Computed values

According to r2SCAN+SOC, monoclinic BiGeTe3 [#12] (remark: The undoped crystal's own electrons and holes change the coefficient by 10 μV/K or more up to 10²⁰ per cm³ at 300 K, up to 10²¹ at 600 K and up to 10²¹ at 900 K, and the second set's often at heavier doping and lower temperature too. Those values, of which some even have their sign reversed, hang on the overlap, and on giving electrons and holes the same relaxation time. r2SCAN can close a real gap. HSE06 gives these bands no gap) has a σ/τ (undoped, 900 K) of 38 ×10¹⁸ per Ω m s.

According to MACE-MPA-0 (machine-learned potential), orthorhombic B3AlP3As [#38] has a lowest ω_opt(Γ) (< 0 if imaginary) of 103.5 cm^-1.

At the r2SCAN level, triclinic CuZn2WO6 [#1] shows a normalized volume derivative of the magnetic moment, (V/M)(dM/dV) of 0.37 and a bulk modulus of 75.6 GPa.

According to r2SCAN with HSE06 band edges, a Dy-on-Cu substitution in orthorhombic RbCu2VS4 [#40] (4b site (0.25, 0.4, 0.25), under growth conditions most favorable to the defect) (remark: further charges may be stable) has a formation energy (E_F = E_g/2) of 2.25 eV.

According to r2SCAN, orthorhombic NbCoB3 [#63] has a bulk modulus K of 302 GPa.

At the r2SCAN level, tetragonal Cr2MnFeN [#123] shows a Re(ε) at 633 nm of 7.0 and an absorptive part ε_2 of the complex permittivity for 633 nm light of 21.

According to r2SCAN, tetragonal Cr3MnIr12 [#123] has a ΔE_f of -0.25 eV atom⁻¹.

According to r2SCAN, tetragonal MgPd2In [#123] has a reflectance at 450 nm of 39 %, a reflectance at 550 nm of 54 %, a reflectance at 633 nm of 76 % and a reflectance at 650 nm of 79 %.

At the r2SCAN+rVV10 level, Fm-3m ThP(100) on P213 PtAl(110) shows a W_sep of 2.61 J m-2, a d_min (film–substrate) of 2.31 Å and a work function difference (film minus the substrate) of -1.94 eV.

At the r2SCAN level, cubic V2MoIn [#225] shows a ΔE_f of 0.06 eV atom⁻¹.

At the r2SCAN level, CdZnSeTe [P3m1] (-3% biaxial strain in the (0001) plane) shows a lowest ω_opt(Γ) (< 0 if imaginary) of 21.99 cm^-1.

According to r2SCAN, cubic TiRuIrAl [#216] has a modulus of rigidity of 149 GPa, a modulus of elasticity in tension of 372 GPa, a negative ratio of transverse to axial strain of 0.25, a crystal density of 11 g/cc, a bulk modulus of 246 GPa and a universal elastic anisotropy index of 0.01.

At the r2SCAN level, orthorhombic Y3CTe [#63] shows a V/N of 23.5 A^3/atom.

At the r2SCAN level, cubic pyrochlore calcium pyrotantalate ([110] axis strained uniaxially by +0.5%) shows a V/N of 13.0 A^3/atom. When unstrained Ca2Ta2O7 (Fd-3m) is measured, the volume is 12.67 Å³/atom (diffraction).

At the r2SCAN level, cubic Ba2MgTeO6 [#225] shows a highest NQR transition frequency for O of 2.14 MHz.

According to PBEsol+DMFT, Zr6Cr3Ir2Pt [Cmmm] has a largest long-lived d-shell local moment in the paramagnetic state of 1.121 Bohr magnetons, a largest instantaneous d-shell moment m_inst of 2.289 Bohr magnetons and a mass enhancement m*/m of 1.733.

At the r2SCAN level, orthorhombic YCoSi2 [#63] shows an ε_2^inter(3 eV) of 12 and an ε_2^inter(5 eV) of 9.7.

According to r2SCAN, orthorhombic LaIrIn [#62] has a Fermi-level density of states of 0.59 per eV per atom.

According to HSE06, the tetragonal LaIr2Al2 (100) surface [#129] (12.8 Å thick film) has a computed VBM–CBM gap of 0.00 eV.

According to r2SCAN, trigonal La2AlBr3 [#164] has a V/N of 33.5 A^3/atom.

According to r2SCAN, tetragonal Dy2Hg3 [#139] (remark: 4f moments left out) has a net magnetic moment μ of 0.00 μ_B/atom.

At the PET-MAD-S 1.6 (machine-learned potential) level, a neutral As interstitial in Ga2Al6As5Sb3 [Cm] (48-atom cell, from the pure elements) shows a ΔE_f of 2.60 eV.

At the DD-RSH-CAM level, a Co-on-B substitution in h-boron nitride shows a (-/2-) CTL above the VBM of 6.60 eV and a (-/2-) CTL below the CBM of 0.13 eV.

According to r2SCAN, Li2USe3 [C2/m] has a J_s of 0.17 T and a spin polarization ratio at the Fermi level of 100 %.

At the HSE06+SOC level, CB electrons in rhombohedral cesium hexafluoroniobate(V) (CsNbF6) [#148] (remark: The electrons are so heavy that they may hop rather than move in bands, which the calculation assumes) shows an absolute Seebeck coefficient S(T = 600 K) at doping level N = 1e+18 cm⁻³ of -863 uV/K, an absolute Seebeck coefficient S(T = 600 K) at doping level N = 1e+19 cm⁻³ of -664 uV/K, an absolute Seebeck coefficient S(T = 600 K) at doping level N = 1e+20 cm⁻³ of -466 uV/K and an absolute Seebeck coefficient S(T = 600 K) at doping level N = 1e+21 cm⁻³ of -265 uV/K.

At the r2SCAN level, tetragonal LiHfPd6 [#123] shows a N(E_F) with SOC of 0.81 per eV per atom.

At the WC level, rhombohedral Ga7P2Bi2Sb3 [#160] (at a pressure of 2 GPa) shows a computed VBM–CBM gap of 0.00 eV.

According to r2SCAN+U+rVV10, trigonal Cr18Si5O33(CH3)5(BO3) [#143] has a computed E_g^dir of 3.04 eV.

According to r2SCAN, pyrite-type copper ditelluride has a free-carrier plasma frequency of 3.3 eV, a Fermi-surface rms of the electron group velocity of 0.42 ×10⁶ m/s, a total DOS at the Fermi level (both spins) of 0.57 per eV per atom, an electron–phonon coupling constant λ of 0.61, a transport electron-phonon coupling constant of 0.65 and a median phonon energy weighted by α_tr²F(ω)/ω of 8.3 meV. Experiment gives CuTe2 (Pa-3) an electron–phonon coupling constant of 0.5 (by McMillan's formula, from Tc and the Debye temperature).

At the r2SCAN level, monoclinic hafnium(IV) selenite (Hf(SeO3)2) [#14] shows an energy above the convex hull of 0.0 meV per atom, a cohesive energy per atom of 4.97 eV atom⁻¹, a crystal density of 5.08 g/cc and a heat of formation with spin-orbit effects included of -1.807 eV atom⁻¹.

According to r2SCAN+rVV10 with HSE06 band edges, ferroelectric orthorhombic HfO2 (210) covered by GaPO4 (10-10) has a valence-band offset (film minus the substrate) of -3.53 eV and a conduction-band offset (film minus the substrate) of -2.85 eV.

At the r2SCAN level, hexagonal chromium dinitride (CrN2) [#187] shows an energy above the convex hull of 254 meV per atom, a cohesive energy per atom of 4.68 eV atom⁻¹ and a crystal density of 5.69 g/cc.